DFT results

With PET-OMAD-S (machine-learned potential), we obtain for YZrAs2 (R-3m) (on the lattice of YZrP2) a lowest optical phonon at the zone centre (negative if imaginary) of 171.8 cm⁻¹.
With PBEsol, we obtain for Pt4As7N (R3) a formation energy of -0.30 eV/atom.
With HSE06, we obtain for MoAl2 (P2/m) a computed band gap of 0.00 eV. Experimentally, MoAl2 (phase not stated) has a band gap of 0 eV (metallic, no gap).
With r2SCAN+rVV10, we obtain for Ga5As3Se3 (Pmm2) (at 600 K) a lattice thermal conductivity (a) of 6.4 W/(m K), a lattice thermal conductivity (b) of 2.9 W/(m K) and a lattice thermal conductivity (c) of 3.9 W/(m K).
With r2SCAN, we obtain for MgHf2Sn (P4/mmm) a bulk modulus of 97 GPa.
Calculations on Hf3RuCu2 (P4/mmm) with PBEsol yield a density of states within about 0.2 eV of the Fermi level of 0.970 states/eV per atom, a shear modulus (Hill average) of 55.33 GPa, a Young's modulus (Hill average) of 149.0 GPa, an elastic constant C11 of 233.2 GPa, an elastic constant C12 of 136.3 GPa and an elastic constant C13 of 130.4 GPa.
Calculations on B-type samaria with r2SCAN+D3 yield a volume of 14.8 Å³/atom. In experiments on Sm2O3 (C2/m), the volume is 14.97 Å³/atom (diffraction).
With HSE12s, we obtain for cerium fluorosulfide (P4/nmm) (remark: doubtful: the run may have ended in a false, metastable or unconverged electronic or spin state) a magnetic moment of 0.33 μB/atom.
With r2SCAN with HSE06 band edges, we obtain for Ge-site Ga (Ga_Ge) in barium hexafluorogermanate (R-3m) (remark: further charges may be stable) an emission width at 300 K (electron capture at charge 0) of 0.83 eV.
With r2SCAN, we obtain for NaPrTiO4 (P4/nmm) (remark: 4f levels left out) an energy above hull of 0.0 meV/atom and a density of 5.02 g/cm³.
With PET-OMat-S (machine-learned potential), we obtain for CaPt2Au4 (I4/mmm) (+2.4% uniaxial strain along [110], other dimensions held) an energy relative to the unstrained cell of 6.574 meV/atom and a uniaxial stress, positive in tension of 4.430 GPa.
With r2SCAN, we obtain for YAgAu4 (F-43m) a states at the Fermi level of 0.49 per eV per atom.
With r2SCAN, we obtain for CaIrZnIn (C2/m) an electrons per atom (filled shells, Ir 5d) of 8.5, a band centre from the Fermi level (filled shells, Ir 5d) of -2.24 eV, an electrons per atom (filled shells, Zn 3d) of 10, a band centre from the Fermi level (filled shells, Zn 3d) of -7.20 eV, an electrons per atom (filled shells, In 5s) of 1.3 and a band centre from the Fermi level (filled shells, In 5s) of -5.79 eV.
With r2SCAN+D3(BJ), we obtain for Ta2CdCl6 (C2/m) a lowest optical phonon at the zone centre (negative if imaginary) of 13.52 cm⁻¹.
Calculations on Dy3Os (Pnma) with r2SCAN (remark: metallic, and in good metals electrons carry most of the heat) yield a bulk over shear modulus of 2.21, a longitudinal sound speed of 3.21 km/s, a transverse sound speed of 1.71 km/s, a mean sound speed of 1.91 km/s, a Debye temperature of 191 K and a minimum lattice thermal conductivity of 0.42 W/(m K).
With r2SCAN, we obtain for Ca2ZnGa3 (Cm) a states at the Fermi level per eV per atom of its element (Ca 3d) of 0.29, a states at the Fermi level per eV per atom of its element (Zn 3d) of 0.011, a states at the Fermi level per eV per atom of its element (Ga 4s) of 0.031 and a states at the Fermi level per eV per atom of its element (Ga 4p) of 0.32.
Calculations on the Al6Ge5 (11-20)/Si (111) heterojunction with r2SCAN+rVV10 with HSE06 band edges yield a valence offset (film less substrate) of 0.29 eV.
Calculations on ReO3-type calcium hexafluorozirconate with G0W0+BSE yield a binding energy of the lowest direct exciton of 3.965 eV, an energy of the lowest bright exciton of 7.907 eV and a refractive index at 589 nm with excitons of 1.384.
With r2SCAN+U, we obtain for CaLa2Fe3O9 (Pnma) a field gradient Vzz (Ca) of -2.16 ×10²¹ V/m², a field gradient's asymmetry (Ca) of 0.63, a quadrupole coupling size (Ca) of 2.14 MHz and a highest NQR line (Ca) of 0.439 MHz.
With r2SCAN with HSE06 band edges, we obtain for Ca-site La (La_Ca) in CaSc2TiO6 (R3) (in the growth that favours it most) (remark: further charges may be stable) a formation energy with Fermi level at valence band top (charge +1) of -3.23 eV and a formation energy with Fermi level at valence band top (charge 0) of 0.95 eV.
Calculations on NiGe2SeTe2 (I4/mmm) (on the lattice of SnGe2SeTe2) with r2SCAN+rVV10 yield a density of states within about 0.2 eV of the Fermi level of 0.651 states/eV per atom.
Calculations on CuInSeS (I212121) with r2SCAN yield a rms displacement along one axis at 0 K (Cu) of 0.055 Å, a rms displacement along one axis at 0 K (In) of 0.041 Å, a rms displacement along one axis at 0 K (Se) of 0.043 Å and a rms displacement along one axis at 0 K (S) of 0.051 Å.
With r2SCAN, we obtain for α-tetragonal boron (remark: has imaginary modes; without LO-TO splitting) a highest zone-center phonon of 1015 cm-1. In experiments on B (R-3m), the highest zone-centre phonon is 1185 cm⁻¹ (single crystal, Raman).
With r2SCAN+U, with independent particles, we obtain for Ti3Ta2V4WO20 (Cmmm) (gap: own, wavelength: 193, period: 100, width: 30, height: 150) a film's refractive index n at 193 nm of 2.09 and a film's extinction coefficient k at 193 nm of 1.10.